| formula | conventional cell volume, experimental |
|---|---|
| ScMn6Ge6 (P6/mmm, Z = 1) | 187.6 Å³, or 14.43 Å³ per atom |
| N2H16CdC6O11 (C2/c, Z = 4, 293 K, diffraction) | 1331 Å³, or 9.24 Å³ per atom |
| CsAg2I3 (Pnma, Z = 4, diffraction) | 948.5 Å³, or 39.52 Å³ per atom |
| Ba5Tm8Zn4O21 (I4/m, 76 atoms per cell, diffraction) | 1056 Å³, or 13.89 Å³ per atom |
| PH10C3NO3 (P21, Z = 4, 150 K, diffraction) | 614 Å³, or 8.53 Å³ per atom |
| EuB2S4 (P21/c, Z = 4, diffraction) | 515.8 Å³, or 18.42 Å³ per atom |
| CdUO4 (α, R-3m, hexagonal axes, 18 atoms per cell, powder diffraction) | 225.8 Å³, or 12.54 Å³ per atom |
| NdMn2O5 (Pbam, 32 atoms per cell, 293 K, diffraction) | 364.7 Å³, or 11.40 Å³ per atom |
| K3TeH (Pm-3m, 5 atoms per cell, powder X-ray diffraction) | 153.9 Å³, or 30.79 Å³ per atom |
| FeCuS2 (I-42d, Z = 4, polycrystal, powder X-ray diffraction) | 291.8 Å³, or 18.24 Å³ per atom |
| SrMnO3 (4H hexagonal perovskite, P63/mmc, 20 atoms per cell, powder, diffraction) | 234.2 Å³, or 11.71 Å³ per atom |
| NaAlF4 (Cmcm, Z = 4, diffraction) | 284.1 Å³, or 11.84 Å³ per atom |
| Ba3SrNb2O9 (P63/mmc, 30 atoms per cell, diffraction) | 489.8 Å³, or 16.33 Å³ per atom |
| CuGaCr4S8 (cubic breathing pyrochlore (A-site ordered spinel), F-43m, 56 atoms per cell, 35 K, powder XRD) | 972.3 Å³, or 17.36 Å³ per atom |
| CH8N10 (P-1, Z = 2, 173 K, diffraction) | 363 Å³, or 9.55 Å³ per atom |
| BaZrO3 (cubic perovskite, Pm-3m, 5 atoms per cell) | 74.04 Å³, or 14.81 Å³ per atom |